Computed values

Pb7CdGa16Te16Se16 [C2, no. 5] by PBEsol -> formation energy -0.41 eV atom⁻¹
Ca2BiScO6 [P21/c] by r2SCAN -> shear modulus 80.3 GPa, Young's modulus E 204 GPa, Poisson's ratio (μ) 0.27, density ρ 5.56 g/cm³, bulk modulus of elasticity 145 GPa, AU 0.06
hexagonal gallium(II) sulfide by HSE06 -> theoretical smallest valence-to-conduction band separation at the same k-point 2.73 eV; vs experiment: smallest direct gap = 2.92 eV (modulated reflectance at room temperature)
BaAlNbO5 [C2/c, no. 15], Nb_{Al} by r2SCAN with HSE06 band edges (remark: further charges may be stable) -> unpaired electron number in the q = +2 state 0.00, unpaired electron number in the q = +1 state 1
In2Al2NP3 [Pmm2, no. 25], -1.5% uniaxial strain along [010] by GFN1-xTB (tight binding) -> strain-induced change in total energy 1.306 meV per atom, σ (uniaxial, tension positive) -1.295 GPa
Cs2LiNbS4 [P-1, no. 2], p-type carriers by r2SCAN with spin–orbit coupling -> S at carrier concentration 1e+18 cm⁻³ and T = 300 K 671 uV/K, S at carrier concentration 1e+19 cm⁻³ and T = 300 K 473 uV/K, S at carrier concentration 1e+20 cm⁻³ and T = 300 K 279 uV/K, S at carrier concentration 1e+21 cm⁻³ and T = 300 K 116 uV/K
indium sulfide [I4_1md, no. 109] by r2SCAN+rVV10 -> ratio of bulk modulus to shear modulus 1.82, longitudinal sound velocity 3.20 km s⁻¹, S-wave velocity VS 1.80 km s⁻¹, average sound velocity 2.01 km s⁻¹, Debye temperature θD 192 K, minimum lattice contribution to the thermal conductivity 0.39 W/(m·K)
chromium disilicide [I4/mmm, no. 139] by LDA -> density ρ 5.27 g/cm³, decomposition energy ΔEd (compound minus competing phases) -156 meV per atom, density of states at the Fermi level 0.10 per eV per atom; vs experiment: CrSi2 (C40, P6222): density = 4910 kg/m³
ScZr3Sn2C2 [P3m1, no. 156] by r2SCAN -> ρa(300 K) 18 μΩ-cm, c-axis resistivity at room temperature 59 μΩ-cm
Mg2YNi [Cmcm, no. 63] by r2SCAN -> V/N 20.7 A^3/atom
Cd3O2Cl2 [P2_1/c, no. 14] by r2SCAN -> electron Fröhlich coupling constant 1.73, binding energy of the electron polaron 54 meV, effective mass of the electron polaron 0.34 m₀, hole Fröhlich coupling constant 4.51, E_bind of the hole polaron 147 meV, polaronic hole mass 5.4 m₀
germanium dioxide, diffusion of interstitial H, α-quartz, 1+ charge state by r2SCAN (remark: this method missed its lab check) -> ΔEm for three-dimensional migration 0.30 eV
ZrTaMn [Imma, no. 74] by r2SCAN -> shear modulus 66.5 GPa, Young's modulus E 169 GPa, Poisson's ratio (μ) 0.27, density ρ 9.98 g/cm³, bulk modulus of elasticity 120 GPa, AU 0.13
MgCd4Se5 [I-4], at 300 K by r2SCAN+rVV10 -> percentage ratio of third-order to harmonic forces under classical thermal sampling 23, percentage contribution of four-phonon processes to the scattering of heat-carrying phonons 22, percent of lattice heat conduction due to interband phonon tunneling 3
C14H14O4 [P2_1, no. 4] by r2SCAN+rVV10 -> theoretical VBM–CBM gap 3.67 eV
RbTmO2(0001) on zirconium oxysulfide (100) by r2SCAN+rVV10 with HSE06 band edges (remark: 4f levels left out) -> VBM of RbTmO2 relative to ZrOS 1.61 eV, CBM of RbTmO2 relative to ZrOS 3.25 eV